| Formula | Symmetry | Case | Functional | Remark | Result | experiment |
|---|---|---|---|---|---|---|
| CrNb2S6 | C2/m | - | r²SCAN+rVV10 | - | vibrational entropy (50 K) 22.5 J/(mol K); vibrational entropy (100 K) 68.4 J/(mol K); vibrational entropy (200 K) 165.6 J/(mol K); vibrational entropy (298 K) 240.3 J/(mol K); vibrational entropy (600 K) 387.0 J/(mol K); vibrational entropy (1000 K) 499.5 J/(mol K) | - |
| amorphous aluminum zirconium hafnium oxide (Al0.56Zr0.39Hf0.05O1.72) | - | - | r²SCAN+rVV10 | a learned potential made the glass | vibrational entropy at 300 K 1.90 k_B per atom; zero-point energy 80.2 meV/atom | - |
| Sr2Pd5Pt5 | Pmmm | - | DFT-r2SCAN | - | energy above hull 0.0 meV/atom; cohesive energy 4.91 eV/atom; states at Fermi level 0.65 per eV per atom; unenhanced Sommerfeld coefficient 18.2 mJ/(mol K²); density 12.57 g/cm³; formation energy with spin-orbit coupling -0.523 eV/atom | - |
| orthorhombic LaFeO3 | - | - | harmonic phonons in HSE06 (as a correction to r²SCAN's, with PBEsol+U's Born charges) | - | vibrational entropy at 298 K by HSE06 108.5 J/(mol K); harmonic heat capacity at 298 K by HSE06 101.5 J/(mol K); ratio of the lowest phonon gap's upper edge to its lower (1 if there is no gap) by HSE06 1.1; highest phonon at Γ without the LO shift by HSE06 678 cm⁻¹; most imaginary phonon (negative, or 0 if there is none) by HSE06 0 cm⁻¹; lowest optical phonon at Γ (negative if imaginary) by HSE06 85 cm⁻¹ | highest zone-centre phonon 642 cm⁻¹ (at 80 K, by Raman scattering, on a powder) |
| PbAc3Ga5O14 | P321 | - | DFT-r2SCAN | - | isochoric heat capacity (50 K) 104 J/(mol K); isochoric heat capacity (100 K) 221 J/(mol K); isochoric heat capacity (200 K) 370 J/(mol K); isochoric heat capacity (298 K) 451 J/(mol K); isochoric heat capacity (600 K) 536 J/(mol K); isochoric heat capacity (1000 K) 559 J/(mol K) | - |
| YMgRu | P-62m | - | DFT-r2SCAN | - | energy above hull 55 meV/atom; cohesive energy 4.24 eV/atom; states at Fermi level 0.59 per eV per atom; unenhanced Sommerfeld coefficient 4.17 mJ/(mol K²); density 5.85 g/cm³ | - |
| Zr3Nb3Ir2 | Pmm2 | - | PBEsol+DMFT | - | electronic heat capacity coefficient γ 14.104 mJ/(mol K²) | - |
| VN2S6 | R3 | biaxially strained by +1.5% in the (0001) plane | PBEsol+DMFT | - | electronic heat capacity coefficient γ 12.573 mJ/(mol K²) | - |